Computed values

Mg4Mo3O12 (Pnma) / HSE06 hybrid DFT / computed bandgap: 1.62 eV
C9H11N3O2S (P-1) / HSE06 hybrid DFT / computed bandgap: 3.27 eV
CaGe3S4 (Pm), +1.2% biaxial strain in the (010) plane / HSE06 hybrid DFT / computed bandgap: 1.14 eV
ZrNi5P (P4/mmm) / r2SCAN meta-GGA / computed bandgap: 0.00 eV
PtCoO2 (R-3m), uniaxial strain ε = -2% along [1-100] / HSE06 hybrid DFT / computed bandgap: 0.00 eV [expt.: unstrained PtCoO2 (delafossite 3R, R-3m): band gap = 0 eV (metallic, no gap)]
CuGa3As2Te2 (P-4m2), biaxially strained by -0.5% in the (110) plane / HSE06 hybrid DFT / computed bandgap: 0.96 eV
PtTe2 (Pnma) / HSE06 hybrid DFT / computed bandgap: 0.00 eV [expt.: PtTe2 (layered 1T, P-3m1): band gap = 0.5 eV (monolayer, scanning tunneling spectroscopy)]
Al2SnAs2 (I41md) / r2SCAN+rVV10 / computed bandgap: 0.00 eV
Ta2NbW3Mo6 (Immm) / r2SCAN meta-GGA / computed bandgap: 0.00 eV
Zn2ScGa3O8 (R-3m), on the lattice of Zn2AlGa3O8 / HSE06 hybrid DFT / computed bandgap: 4.89 eV
Rb3Y2ScSe3S3 (C2/m) / r2SCAN meta-GGA / computed bandgap: 2.00 eV
CaIn2Te4 (I422), biaxially strained by -4.5% in the (001) plane / r2SCAN meta-GGA / computed bandgap: 0.84 eV
CaBiVO5 (Pbca) / HSE06 hybrid DFT / computed bandgap: 4.62 eV
stibnite-type Bi2S3, biaxially strained by -0.75% in the (100) plane / HSE06+D3(BJ) / computed bandgap: 1.85 eV [expt.: unstrained Bi2S3 (orthorhombic, Pnma): band gap = 1.3 eV]
CsK2Au3As2 (R-3m) / HSE06 hybrid DFT / computed bandgap: 1.47 eV
ordered Sn0.25Ge0.5Si0.25C (Aem2) / GLLB-SC / computed bandgap: 2.39 eV